| Compound | Symmetry | System | Functional | Remark | Result | measured |
|---|---|---|---|---|---|---|
| VCoAl | Cmcm, #63 | - | DFT-r2SCAN | - | ε″ (interband, 0.5 eV) 55; ε″ (interband, 0.75 eV) 47; ε″ (interband, 1 eV) 37; ε″ (interband, 1.25 eV) 39; ε″ (interband, 1.5 eV) 34; ε″ (interband, 2 eV) 22 | - |
| CaIr$_{2}$O$_{6}$ | P$\bar{3}$1m, #162 | (10$\bar{1}$1) surface, terminated by O over O and Ir, from the bulk band edges | DFT-HSE06 | - | surface ionization potential (IP) 6.33 eV | - |
| beta-cristobalite SiO$_{2}$ | I$\bar{4}$2d, #122 | (110) in-plane biaxial strain of +4.5%, no out-of-plane cell relaxation | Tersoff (force field) | - | lowest optical phonon frequency at Γ (imaginary shown as negative) 131.7 cm-1 | - |
| ordered W$_{0.4}$Mo$_{0.6}$S$_{2}$ | Cm, #8 | - | HISS+SOC | - | calculated band gap 1.47 eV | W0.4Mo0.6S2 (alloy, P63/mmc): optical gap = 1.83 eV (film, 5.2 nm, A exciton peak in optical transmission) |
| Ga$_{2}$GeTe | I$\bar{4}$2d, #122 | - | the study of doping limits (r²SCAN, against HSE06's band edges) | - | upper limit of the Fermi level under n-type doping, measured down from the CBM 0.29 eV; p-type Fermi level limit above E$_{v}$ -0.15 eV; minimum of the electron and hole doping limits -0.15 eV | - |
| Ta$_{2}$Co$_{3}$Au$_{2}$ | R$\bar{3}$m, #166 | - | r²SCAN + spin-orbit coupling | - | orbital moment μ$_{L}$ of Ta for spins parallel to the c axis -0.011 μB; Ta orbital moment for magnetization along the a axis -0.005 μB; Au orbital moment for magnetization along the a axis 0.009 μB | - |
| CsLiMoF$_{6}$ | C2, #5 | - | r²SCAN+U shifted to the HSE06 gap | - | calculated excess of the optical onset over the energy gap 2.97 eV; direct-transition absorption onset at α = 10 × 10⁴ cm⁻¹ 6.13 eV; direct contribution to the absorption coefficient at 589 nm 0.00 per μm; maximum theoretical PV efficiency for a 0.5-micrometer-thick absorber (direct absorption only) 1.1 % | - |
| MnCrVSe$_{4}$ | Cm, #8 | 300 K | DFT-r2SCAN | metallic, and in good metals electrons carry most of the heat; the lattice part leaves out scattering by electrons, so may be too high | a-axis lattice thermal conductivity of a single 100 nm grain 2.2 W/m·K; phonon thermal conductivity in the b direction inside one 100 nm grain 3.1 W/m·K; lattice thermal conductivity along the c axis within a single 100 nm grain 1.9 W/m·K | - |
| Ca7NbSi2N9 | P21/m | electrons | r²SCAN + spin-orbit coupling | - | maximum power factor per unit relaxation time (PF/τ) at room temperature 5.0 ×10¹⁰ W/(m K² s); maximum power factor per unit relaxation time (PF/τ) at 600 K 12 ×10¹⁰ W/(m K² s); maximum power factor per unit relaxation time (PF/τ) at 900 K 18 ×10¹⁰ W/(m K² s) | - |
| LaCu$_{3}$As$_{2}$ | P$\bar{3}$m1, #164 | - | DFT-PBEsol | - | V/N 16.8 Å³/atom | - |
| LiCu2Se2 | P-3m1 | - | DFT-r2SCAN | - | average atomic basin volume of lithium from Bader analysis 3.9 Å3; average atomic basin volume of copper from Bader analysis 13.2 Å3; average atomic basin volume of selenium from Bader analysis 28.5 Å3 | - |
| Fm-3m RbCl(100) on P-3m1 AgScSe2(0001), fit 2 | - | - | r²SCAN+rVV10 with HSE06 band edges | - | VBO (film relative to the substrate) -3.27 eV; CBO (film relative to the substrate) 1.68 eV | - |
| CdAg$_{2}$SnTe$_{4}$ | I$\bar{4}$2m, #121 | using the CuAg$_{2}$SnTe$_{4}$ cell parameters | MACE-MPA-0 (machine-learned potential) | - | lowest optical phonon frequency at Γ (imaginary shown as negative) 14.68 cm-1 | - |
| Ba$_{3}$Mg$_{2}$Cu$_{2}$Bi$_{4}$ | P$\bar{3}$m1, #164 | +1% biaxial strain parallel to (0001) | vdW-DF2 | - | strain-induced change in total energy 1.415 meV per atom; mean in-plane normal stress in the tension-positive convention 0.683 GPa | - |
| ScTaO4 | I-4m2 | - | MACE-MPA-0 (machine-learned potential) | - | K$_{0}$ 165 GPa | - |
| BaMg$_{2}$AgGa | I4mm, #107 | using the BaMg$_{2}$InGa cell parameters | DFT-PBEsol | - | c-axis resistivity–mean free path product 17.06 10⁻¹⁶ Ω m² | - |